First-principles data

Crystal & Symmetry & Case & measured & Method & Remark & Result \\
\hline
Ta$_4$Ag$_2$O$_{11}$ & R$\bar{3}$c & - & - & r²SCAN & - & isochoric molar heat capacity at 50 K 83 J/(mol K); isochoric molar heat capacity at 100 K 163 J/(mol K); isochoric molar heat capacity at 200 K 272 J/(mol K); isochoric molar heat capacity at 298 K 330 J/(mol K); isochoric molar heat capacity at 600 K 393 J/(mol K); isochoric molar heat capacity at 1000 K 411 J/(mol K) \\
Ga$_2$CoLa & Cmcm & - & - & r²SCAN & - & energy above the ground-state hull 162 meV per atom; E$_{coh}$ 4.04 eV per atom; total density of states (TDOS) at E$_F$ 0.58 per eV per atom; band value of the electronic specific heat coefficient 5.44 mJ/(mol K²); volumetric mass density 7.49 g/cm3 \\
Li2BaMg2Ge2 & R-3m & - & - & r²SCAN & - & energy above the ground-state hull 0.0 meV per atom; E$_{coh}$ 2.85 eV per atom; total density of states (TDOS) at E$_F$ 0.05 per eV per atom; band value of the electronic specific heat coefficient 0.91 mJ/(mol K²); volumetric mass density 3.59 g/cm3 \\
SnNiCuSe$_4$ & Imma & - & - & PBEsol+DMFT & - & Sommerfeld coefficient 8.176 mJ/(mol K²) \\
Cr4SiS8 & F-43m & - & - & r2SCAN, quasi-harmonic to first order, at constant pressure, with the electrons' part, if any & - & C$_P$ (r²SCAN, T = 300 K) 282 J/(mol K) \\
Y3Ir2PdIn2Sn & Amm2 & - & - & r²SCAN & - & energy above the ground-state hull 8 meV per atom; E$_{coh}$ 5.18 eV per atom; total density of states (TDOS) at E$_F$ 0.70 per eV per atom; band value of the electronic specific heat coefficient 14.85 mJ/(mol K²); volumetric mass density 9.59 g/cm3; formation energy E$_f$ calculated with spin–orbit coupling (SOC) -0.862 eV per atom \\
Pd$_3$NiZrHf$_2$As$_4$ & Pm & - & - & r²SCAN & - & energy above the ground-state hull 21 meV per atom; E$_{coh}$ 5.11 eV per atom; total density of states (TDOS) at E$_F$ 0.10 per eV per atom; band value of the electronic specific heat coefficient 2.6 mJ/(mol K²); volumetric mass density 9.72 g/cm3; formation energy E$_f$ calculated with spin–orbit coupling (SOC) -0.845 eV per atom \\
IrSrP & P2$_1$3 & - & - & r²SCAN & - & energy above the ground-state hull 0.0 meV per atom; E$_{coh}$ 5.23 eV per atom; total density of states (TDOS) at E$_F$ 0.21 per eV per atom; band value of the electronic specific heat coefficient 1.47 mJ/(mol K²); volumetric mass density 8.10 g/cm3; formation energy E$_f$ calculated with spin–orbit coupling (SOC) -1.108 eV per atom \\
Zn$_2$Ho & Imma & - & - & r²SCAN & - & energy above the ground-state hull 0.0 meV per atom; total density of states (TDOS) at E$_F$ 0.51 per eV per atom; band value of the electronic specific heat coefficient 3.60 mJ/(mol K²); volumetric mass density 8.49 g/cm3 \\
Zn$_2$YCa$_2$ & P4/mbm & - & - & r²SCAN & - & energy above the ground-state hull 99 meV per atom; E$_{coh}$ 2.42 eV per atom; total density of states (TDOS) at E$_F$ 0.77 per eV per atom; band value of the electronic specific heat coefficient 9.10 mJ/(mol K²); volumetric mass density 3.64 g/cm3 \\
GaRhLa$_2$ & P4/mmm & - & - & PBEsol+DMFT & - & Sommerfeld coefficient 7.572 mJ/(mol K²) \\
Ba$_6$As$_3$O$_2$ & I4/mmm & - & - & r2SCAN+rVV10 & - & energy above the ground-state hull 59 meV per atom; E$_{coh}$ 4.42 eV per atom; total density of states (TDOS) at E$_F$ 0.60 per eV per atom; band value of the electronic specific heat coefficient 15.5 mJ/(mol K²); volumetric mass density 5.10 g/cm3 \\
CuAu5 & P-62m & - & - & r²SCAN & - & energy above the ground-state hull 31 meV per atom; E$_{coh}$ 3.49 eV per atom; total density of states (TDOS) at E$_F$ 0.29 per eV per atom; band value of the electronic specific heat coefficient 4.08 mJ/(mol K²); volumetric mass density 17.38 g/cm3; formation energy E$_f$ calculated with spin–orbit coupling (SOC) 0.003 eV per atom \\
ordered InAs$_{0.25}$P$_{0.75}$ & P$\bar{4}$3m & - & - & r2SCAN+rVV10, harmonic & - & upper edge divided by lower edge of the lowest-frequency gap in the r2SCAN phonon spectrum (set to 1 without a gap) 1.22; r2SCAN ZPE 35.6 meV per atom; vib. entropy (298 K, r2SCAN) 66.8 J/(mol K) \\
NiYGeSi & Cmcm & - & - & r²SCAN & - & energy above the ground-state hull 0.0 meV per atom; E$_{coh}$ 5.17 eV per atom; total density of states (TDOS) at E$_F$ 0.33 per eV per atom; band value of the electronic specific heat coefficient 3.16 mJ/(mol K²); volumetric mass density 6.15 g/cm3 \\
In$_2$CuAg$_2$Ni & P3m1 & - & - & PBEsol+DMFT & - & Sommerfeld coefficient 5.670 mJ/(mol K²) \\
W$_3$NbSe$_6$Te$_2$ & P$\bar{6}$m2 & -1.6% uniaxial strain along [1-100] & - & PBEsol+DMFT & - & Sommerfeld coefficient 13.92 mJ/(mol K²) \\
Mg3N2 & P63/mmc & - & Mg3N2 (Ia-3): linear thermal expansion coefficient 11.4 10⁻⁶/K (film, 100 nm, 300 to 900 K, X-ray diffraction), heat capacity 25 cal/(mol K) (298.15 K) & r²SCAN & - & lowest optical-branch frequency at the BZ center (negative for an imaginary mode) 144.1 cm⁻¹; α$_V$/3 (300 K) 7.615 10⁻⁶/K; linear thermal expansion coefficient perpendicular to the c axis at 300 K 8.509 10⁻⁶/K; c-axis coefficient of thermal expansion (CTE) at 300 K 5.826 10⁻⁶/K; Grüneisen coefficient at a temperature of 300 K 1.102; heat capacity at 300 K under constant pressure 93.25 J/(mol K) \\
ZnPd$_6$W & P4/mmm & - & - & r²SCAN & - & energy above the ground-state hull 16 meV per atom; E$_{coh}$ 4.48 eV per atom; total density of states (TDOS) at E$_F$ 0.34 per eV per atom; band value of the electronic specific heat coefficient 6.32 mJ/(mol K²); volumetric mass density 12.55 g/cm3; formation energy E$_f$ calculated with spin–orbit coupling (SOC) -0.219 eV per atom \\
L12 Al$_3$Tm & - & - & - & r²SCAN & - & isochoric molar heat capacity at 50 K 16.8 J/(mol K); isochoric molar heat capacity at 100 K 50.4 J/(mol K); isochoric molar heat capacity at 200 K 81.6 J/(mol K); isochoric molar heat capacity at 298 K 90.8 J/(mol K); isochoric molar heat capacity at 600 K 97.6 J/(mol K); isochoric molar heat capacity at 1000 K 98.8 J/(mol K) \\
amorphous B$_{37}$C$_8$H$_{30}$N$_{25}$ (density 2.038 g/cm³) & - & - & - & r2SCAN+rVV10 & a learned potential made the glass & vibrational entropy (300 K) 0.736 k_B per atom; E$_{ZPE}$ 189 meV per atom \\
Ni$_3$Mn$_2$P & R$\bar{3}$m & - & - & r²SCAN & - & energy above the ground-state hull 2 meV per atom; E$_{coh}$ 4.42 eV per atom; total density of states (TDOS) at E$_F$ 0.60 per eV per atom; band value of the electronic specific heat coefficient 8.52 mJ/(mol K²); volumetric mass density 7.47 g/cm3 \\
PdPtCoV & I$\bar{4}$m2 & (100) face, 3.7 Å film & - & PBEsol+DMFT & - & Sommerfeld coefficient 27.880 mJ/(mol K²) \\
amorphous Si$_{0.9}$B$_{0.1}$O$_{0.13}$N$_{1.21}$ & - & - & - & r2SCAN+rVV10 & a learned potential made the glass & vibrational entropy (300 K) 1.179 k_B per atom; E$_{ZPE}$ 114 meV per atom \\
SnSc$_2$Te$_5$ & Cm & - & - & PET-MAD, harmonic, on a structure that the potential relaxed and DFT didn't & - & upper-to-lower edge frequency ratio of the lowest phonon band gap (machine-learning potential, 1 if no gap) 1; zero-point vibrational energy (ZPVE) from a machine-learning interatomic potential 20.8 meV per atom; S$_{vib}$ (298 K, MLIP) 352.0 J/(mol K) \\
ordered CdTe$_{0.25}$S$_{0.75}$ & R3m & - & - & r2SCAN+rVV10 & - & vibrational entropy at 50 K 15.4 J/(mol K); vibrational entropy at 100 K 33.6 J/(mol K); vibrational entropy at 200 K 60.6 J/(mol K); vibrational entropy at 298 K 78.8 J/(mol K); vibrational entropy at 600 K 112.6 J/(mol K); vibrational entropy at 1000 K 137.8 J/(mol K) \\
Cu$_7$LaO$_{12}$ & Im$\bar{3}$ & - & - & r²SCAN & - & isochoric molar heat capacity at 50 K 34 J/(mol K); isochoric molar heat capacity at 100 K 130 J/(mol K); isochoric molar heat capacity at 200 K 294 J/(mol K); isochoric molar heat capacity at 298 K 380 J/(mol K); isochoric molar heat capacity at 600 K 464 J/(mol K); isochoric molar heat capacity at 1000 K 486 J/(mol K) \\
KLi$_3$FeC$_6$O$_{12}$ & C2/c & - & - & r2SCAN+U & - & vibrational entropy at 50 K 46 J/(mol K); vibrational entropy at 100 K 131 J/(mol K); vibrational entropy at 200 K 290 J/(mol K); vibrational entropy at 298 K 419 J/(mol K); vibrational entropy at 600 K 708 J/(mol K); vibrational entropy at 1000 K 964 J/(mol K) \\
La5IrSe4 & I4/mmm & - & - & r2SCAN+rVV10 & - & energy above the ground-state hull 23 meV per atom; E$_{coh}$ 5.91 eV per atom; total density of states (TDOS) at E$_F$ 0.59 per eV per atom; band value of the electronic specific heat coefficient 13.8 mJ/(mol K²); volumetric mass density 7.15 g/cm3; formation energy E$_f$ calculated with spin–orbit coupling (SOC) -1.951 eV per atom \\
Al$_{11}$InMg$_{17}$ & Cm & - & - & r²SCAN & - & energy above the ground-state hull 9 meV per atom; E$_{coh}$ 2.47 eV per atom; total density of states (TDOS) at E$_F$ 0.31 per eV per atom; band value of the electronic specific heat coefficient 21.5 mJ/(mol K²); volumetric mass density 2.36 g/cm3 \\
Ba3PtAg2 & P2/m & - & - & r²SCAN & - & energy above the ground-state hull 107 meV per atom; E$_{coh}$ 3.32 eV per atom; total density of states (TDOS) at E$_F$ 0.63 per eV per atom; band value of the electronic specific heat coefficient 8.94 mJ/(mol K²); volumetric mass density 6.33 g/cm3; formation energy E$_f$ calculated with spin–orbit coupling (SOC) -0.374 eV per atom \\
PtPd$_2$ZnO$_6$ & Cmmm & - & - & r²SCAN & - & vibrational entropy at 50 K 12 J/(mol K); vibrational entropy at 100 K 45 J/(mol K); vibrational entropy at 200 K 118 J/(mol K); vibrational entropy at 298 K 184 J/(mol K); vibrational entropy at 600 K 331 J/(mol K); vibrational entropy at 1000 K 451 J/(mol K) \\